Calculated properties

DFT (r2SCAN) run on VCoRuSn in F-43m finished: local magnetic moment on V = 0.56 μ_B, local magnetic moment on Co = 1.57 μ_B
r²SCAN+rVV10 run on AgBiO2 in P21/m, at 600 K finished: intragranular κ_lat along the a axis (grain size 100 nm) = 2.0 W m⁻¹ K⁻¹, κL ∥ b (within one 100 nm grain) = 2.4 W m⁻¹ K⁻¹, lattice thermal conductivity κL of an individual 100 nm crystallite along the c axis = 1.4 W m⁻¹ K⁻¹
r²SCAN+rVV10 run on La5Si2P2 in Cmce, orthorhombic, (110) surface plane, outermost layer half a layer of La, subsurface La and Si finished: displacement of surface lanthanum atoms away from the middle of the slab = 0.01 Å
r²SCAN+U and HSE06 run on MnNa2Cl4 in Pbam, orthorhombic finished: highest infrared-active longitudinal optical mode frequency = 285 1/cm
DFT (r2SCAN) run on ScP2O7 in P21 finished: electron effective mass in a direction tilted 5 degrees from the a axis = 4.7 m0, electron effective mass along b = 19 m0, electron effective mass at 5° from c* = 40 m0
DFT-PBEsol run on CaMgRa2Se4 in P2/m, monoclinic finished: wavenumber of the lowest-lying optical phonon at the Brillouin zone centre (negative if imaginary) = 41.79 1/cm, ε∞ (isotropic average) = 6.219, static refractive index n(0) averaged over directions = 2.494
DFT (r2SCAN) run on Ag4MgLa3 in P4/mmm, tetragonal finished: mean Bader effective charge QB of La = 1.25 e, mean Bader effective charge QB of Mg = 1.45 e, mean Bader effective charge QB of Ag = -1.30 e
r²SCAN with HSE06 band edges run on K4SnO4 in P-1, Er on K's site, site 2i at 0.27 0.01 0.94, in the growth that favours it most (remark: further charges may be stable) finished: E_f(q = +2, EF = E_VBM) = -3.88 eV
DD-RSH-CAM, as a correction to r²SCAN run on Cs2Li2SeS in Pmma, (110) surface finished: surface DD-RSH-CAM ionization potential = 4.74 eV, surface EA (DD-RSH-CAM) = 0.34 eV
DFT (r2SCAN) run on Al2Zn3S6 in R3, rhombohedral finished: largest electro-optic tensor element rij = 1.17 pm/V, maximum electro-optic figure of merit n³r = 12.8 pm/V, largest n³r divided by the dielectric constant along the field = 1.65 pm/V
DFT (r2SCAN) run on ScY2 in I4/mmm, tetragonal finished: cell volume per atom = 30.8 Å³ per atom
DFT-PBEsol run on MnCoCa3O6 in R-3c, rhombohedral finished: theoretical band gap Eg = 0.00 eV; vs experiment: MnCoCa3O6 (R-3c): band gap 1.73 eV (film, UV-visible absorption)
DFT (r2SCAN) run on fluorite CdF2 in Fm-3m finished: formation energy per atom = -2.50 eV/atom; vs experiment: formation enthalpy -700 kJ/mol (298 K, thermochemical tables)
DFT (r2SCAN) run on Pd8SiAs2 in C2/m, monoclinic finished: L* = 79, colour parameter a* = 1, CIELAB yellow-blue coordinate b* = 6, CIELAB chroma = 6
r²SCAN+U run on CdCo2F6 in P-31m, at 300 K finished: lattice thermal conductivity (kL) = 5.1 W m⁻¹ K⁻¹, isotopically pure lattice thermal conductivity = 5.1 W m⁻¹ K⁻¹, lattice thermal conductivity κL for 100 nm grains = 3.7 W m⁻¹ K⁻¹, phonon thermal diffusivity Dph = 1.8 mm²/s, CV/V = 2.81 MJ/(m³ K), specific-heat-weighted anharmonic phonon linewidth in percent of frequency = 2.7
r²SCAN + SOC run on NaCdAs in Pnma, holes (remark: The undoped crystal's own electrons and holes change the coefficient by 10 μV/K or more up to 10¹⁹ per cm³ at 300 K, up to 10¹⁹ at 600 K and up to 10²⁰ at 900 K, and the second set's often at heavier doping and lower temperature too. Those values, of which some even have their sign reversed, hang on the gap, and on giving electrons and holes the same relaxation time. r2SCAN can close a real gap. HSE06 gives these bands a gap of 0.14 eV) finished: absolute Seebeck coefficient S(T = 600 K) at doping level N = 1e+19 cm⁻³ = 91 μV/K, absolute Seebeck coefficient S(T = 600 K) at doping level N = 1e+20 cm⁻³ = 205 μV/K, absolute Seebeck coefficient S(T = 600 K) at doping level N = 1e+21 cm⁻³ = 83 μV/K